Simulation summary

Crystal  Symmetry  System  Method  Remark  Result  measured
calcium palladium boride (Ca2Pd6B)  P4/mmm  -  r²SCAN  -  absolute value of the nuclear quadrupole coupling constant of boron 0.283 MHz; highest B NQR frequency 0.141 MHz  -
CrSiO2  P2/c  -  r2SCAN+U  has imaginary modes; may be too low, without LO-TO splitting  maximum phonon frequency 607 cm-1  -
InSnAu4Sb2Bi4  Pm  -  PBEsol  -  volume 26.6 Å³/atom  -
Ti8NbGa2SbH3(100) surface  P4/mmm  -  r²SCAN  -  γ_surf 1.70 J/m^2  -
glassy Ti0.51Nb0.39Si0.1O2.195  -  -  r2SCAN+rVV10  a learned potential made the glass  mass density 3.934 g/cm³; E 84.935 GPa; average cation CN 5.324; average distance between bonded atoms 1.915 angstrom; formation energy per atom (E_form) -3.055 eV/atom  -
ytterbium palladium arsenide (YbPd2As2)  I4/mmm  -  r²SCAN  -  imaginary part of the interband dielectric function at 3 eV 10; imaginary part of the interband dielectric function at 5 eV 6.5  -
Sr-Cu-Ag-Al compound Sr2CuAg4Al5  Amm2  -  r²SCAN  -  ρλ along the worst axis 29.9 ×10⁻¹⁶ Ω m²  -
sodium iron oxide (Na3FeO3)  Cc  -  r2SCAN+U shifted to the HSE06 gap  -  principal index of refraction at λ = 589 nm with vibration direction 10° from c 1.76; refractive index at 589 nm nearly normal to the bc plane 1.78; refractive index for 589 nm light polarised parallel to the b-axis 1.79  -
Ba4Mg2PtAuSn4  Imm2  -  r2SCAN+SOC  -  volume 33.2 Å³/atom  -
CaRe3(OH)3S4·3H2O  P-3  -  r2SCAN+rVV10  -  mean Ca Bader volume 12.2 Å3; mean Re Bader volume 12.8 Å3; mean O Bader volume 17.0 Å3; mean H Bader volume 2.0 Å3; mean S Bader volume 26.0 Å3  -
lead titanium hafnium oxide (PbTi2HfO6)  Fm-3m  under an applied pressure of 8 GPa  rMS-RPBEl  doubtful  average DOS within approximately ±0.2 eV of the Fermi level 0.392 states/eV per atom; maximum local spin moment 0.884 Bohr magnetons  -
HfTiNb  C2/m  -  r²SCAN  -  Hf 5d partial density of states at the Fermi level per eV per Hf atom 0.91; Ti 3d partial density of states at the Fermi level per eV per Ti atom 1.30; Nb 4d partial density of states at the Fermi level per eV per Nb atom 0.88  -
half-Heusler HfIrSb  -  -  r²SCAN  -  Froehlich coupling parameter of the electron polaron 0.220; e⁻ polaron binding energy 5.5 meV; polaron-renormalized electron effective mass 0.23 m_0; hole polaron coupling constant (Froehlich alpha) 0.359; polaron binding energy for holes 9.1 meV; polaron effective mass mp* (holes) 0.56 m_0  -
Fe5Si3  I4/mcm  (101) surface  r²SCAN  -  WF 4.46 eV  -
Pt-Ni compound PtNi5  P4/mmm  same cell size and shape as CoNi5  PBEsol+DMFT  -  long-time d-shell moment in the paramagnet (maximum over sites) 0.307 Bohr magnetons; maximum instantaneous local moment of a d shell 1.045 Bohr magnetons; m*/m_band 2.010  -
cerium dysprosium sulfide (CeDyS3)  P21/m  -  r²SCAN  -  net magnetic moment excluding Dy 4f moments 1 μB per formula unit; net magnetisation with the 4f moments on Dy omitted 0.099 T  -
WC-type molybdenum monophosphide  -  -  r²SCAN  -  volume 14.4 Å³/atom  volume = 14.35 Å³/atom (diffraction)
Y8Ge3BiTe4  R-3m  -  r2SCAN+rVV10  -  imaginary part of the interband dielectric function at 0.5 eV 0.56; imaginary part of the interband dielectric function at 0.75 eV 0.19; imaginary part of the interband dielectric function at 1 eV 1.7; imaginary part of the interband dielectric function at 1.25 eV 8.1; imaginary part of the interband dielectric function at 1.5 eV 12; imaginary part of the interband dielectric function at 2 eV 12  -
Sr4GeP  P4/mmm  -  r²SCAN  -  abs. cross section per particle volume (small sphere in water, 400–700 nm) 9.7 μm²/μm³; abs. cross section per particle volume (small sphere in water, 700–1350 nm) 2.6 μm²/μm³  -
MgV3(SO4)6  P1  -  r2SCAN+U  -  spin splitting between the valence band edges 1.38 eV; absolute difference between majority- and minority-spin CBM energies 1.05 eV  -
yttrium monocarbide  C2/m  -  rev-vdW-DF2  -  volume 17.8 Å³/atom  -
orthorhombic copper cadmium germanium sulfide  -  uniaxial strain ∥ [001]: +0.8%  HSE06  -  a 7.719 angstrom; unit cell dimension b 6.565 angstrom; lattice parameter c 6.368 angstrom; ρ 4.532 g/cm³; avg. NN distance rNN 2.292 angstrom; shortest S nearest-neighbour distance 2.229 angstrom  Cu2CdGeS4 (Pmn21): a = 7.705 Å (powder X-ray diffraction, on the paper's own axes); unstrained Cu2CdGeS4 (orthorhombic, Pmn21): density = 4.6 g/cm³ (from X-ray cell)
2H-molybdenum(IV) sulfide  P63/mmc  Al in an interstitial position  r2SCAN+rVV10 with HSE06 band edges  further charges may be stable  zero-phonon energy for electron capture at a centre of charge +2 1.02 eV; Franck-Condon shift dFC for capture of an electron by a center of charge +2 0.03 eV; luminescence band maximum for radiative capture of an electron by the defect with charge +2 0.99 eV; spectral width of the emission at room temperature (e⁻ capture, initial q = +2) 0.09 eV  -
AgCuZnSiTe4  I-4  -  DD-r2SCANH with spin-orbit coupling  -  calculated bandgap energy 0.76 eV  -
Ta-Nb-Ru compound Ta4Nb4Ru  I4/mmm  -  r²SCAN  -  calculated bandgap energy 0.00 eV  -
Cs2SeBr4Cl2  I4/mmm  -  r2SCAN+rVV10  -  calculated bandgap energy 1.99 eV  -
cobalt aluminum silicide (Co3Al3Si4)  Im-3m  -  PBEsol  -  average formation energy E_f for a vacancy set 2.12 eV  -
cesium mercury antimonide (Cs4HgSb2)  R-3m  -  r2SCAN+rVV10  -  calculated minimum direct band gap 1.31 eV; calculated band gap with SOC 1.05 eV  -
glassy O0.6364La0.1818Hf0.1818  -  Nb dopant on a Hf site, site average  HSE06  this method missed its lab check; a learned potential made the glass  vertical level position in the gap measured from EV, charge change +1 to 0 5.00 eV; vertical charge transition level below the CBM, charge +1 to 0 0.32 eV; vertical level position in the gap measured from EV, charge change 0 to +1 2.71 eV; vertical charge transition level below the CBM, charge 0 to +1 2.62 eV; vertical level position in the gap measured from EV, charge change -1 to 0 3.24 eV; vertical charge transition level below the CBM, charge -1 to 0 2.10 eV  -
wurtzite-stannite CZGSe  -  same cell size and shape as Cu2ZnSiSe4  SOGGA11-X  -  calculated minimum vertical band gap 2.920 eV; median photon energy hν for optical transitions 7.644 eV  unstrained Cu2ZnGeSe4 (I-4): band gap = 1.38 eV (powder, diffuse reflectance)
ordered SrPd2As1.5P0.5  P-4m2  -  r²SCAN  -  Sr 4d partial density of states at the Fermi level per eV per Sr atom 0.34; Pd 4d partial density of states at the Fermi level per eV per Pd atom 0.39; As 4s partial density of states at the Fermi level per eV per As atom 0.038; As 4p partial density of states at the Fermi level per eV per As atom 0.59; P 3p partial density of states at the Fermi level per eV per P atom 0.35  -
MgLa2GeO6  R-3  under an applied pressure of 5 GPa  GW (G₀W₀@HSE06)  -  calculated minimum vertical band gap 6.914 eV  -